Computed values

MgSO4 (Cmcm), interstitial H, in the growth that favours it most; r2SCAN with HSE06 band edges; formation energy with the Fermi level at midgap 1.96 eV
In7As5Sb2 (Immm), neutral V_Sb defect, 28-atom supercell, elemental reference states; LDA (remark: doubtful: it includes the strain energy of another functional's geometry); E_f 0.4 eV
ordered CdSe0.8Te0.2 (R3m); Stillinger-Weber (force field); lowest q = 0 optical phonon frequency ν_opt (minus sign if imaginary) 36.94 cm⁻¹
Ba(SCN)Cl (P21/m); r²SCAN; elastic stiffness constant C44 17.0 GPa; elastic stiffness constant C55 13.9 GPa; elastic stiffness constant C66 13.7 GPa; elastic stiffness constant C15 -7.8 GPa; elastic stiffness constant C25 0.2 GPa; elastic stiffness constant C35 0.5 GPa
NaTlN (C2/m); HSE; theoretical band-gap energy 0.0 eV
ordered ZnGa0.25Al1.75 (P-3m1); r²SCAN; bulk modulus 88 GPa
NaGdMo2O8 (I-4); r²SCAN; average spin moment m_s per Gd site including the moments it induces 7 Bohr magnetons
Ru(HF2)F4 (P-1); r2SCAN+rVV10; net spin moment 0.0 μB per atom
Ba2MgAl2Sb4 (C2/m); r2SCAN+rVV10; magnitude of the Mg quadrupole coupling constant 11.0 MHz; highest nuclear quadrupole resonance frequency of magnesium 3.29 MHz; V_zz at the Al nucleus -1.47 ×10²¹ V/m²; Al-site field-gradient asymmetry parameter 0.41; magnitude of the Al quadrupole coupling constant 5.22 MHz; highest nuclear quadrupole resonance frequency of aluminum 1.52 MHz
Sr2BiI (R-3m), temperature: 300; Boltzmann equation in PET-MAD, on a structure that the potential relaxed and DFT didn't; off-diagonal fraction κ_OD/κ_L at 300 K (phonon Boltzmann transport, MLFF) 10.32 %; τ_4ph⁻¹/τ_tot⁻¹ for heat-carrying phonons at T = 300 K (machine-learned potential, Boltzmann equation) 24.7 %; κ-weighted median phonon MFP (MLIP, BTE, 300 K) 7.4 nm; a-axis lattice thermal conductivity at 300 K (BTE, machine-learned potential) 0.60 W/(m K); lattice thermal conductivity κ_b at 300 K from BTE calculations with an ML potential 0.60 W/(m K); κ_L along c at 300 K (MLIP-BTE) 0.56 W/(m K)
Lu5Sn3O (P63/mcm), spin-orbit: if heavy; the bands' velocities (r2SCAN, with PBEsol's spin-orbit correction); bare plasma frequency from the r2SCAN functional, after any correction for spin-orbit effects 1.88 eV
La3Pt2ZnIn3 (P-62m); r²SCAN (remark: metallic, and in good metals electrons carry most of the heat); B/G ratio 2.22; longitudinal sound velocity v_L 3.76 km/s; transverse speed of sound 1.99 km/s; mean acoustic wave velocity 2.23 km/s; T_Debye 229 K; minimum phonon thermal conductivity 0.52 W/(m K)
YScPtGa (Amm2); r²SCAN; d_NN(Pt–Ga) 2.71 angstrom; d_NN(Sc–Ga) 2.88 angstrom; d_NN(Y–Pt) 2.91 angstrom
L12 Fe3Al (Pm-3m); r²SCAN; ΔH_f -0.2 eV atom⁻¹ [measured: Fe3Al (Fm-3m): formation enthalpy -78 kJ/mol (assessed experimental data)]
Ba3Sb2 (I-42d); r2SCAN+rVV10; theoretical E_g (with SOC) 0.20 eV
AgZn8Ga2 (C2/m); r²SCAN; per-atom electron population of the occupied Ga(4p) states 3.4; band center ε_4p − E_F of occupied Ga states -3.57 eV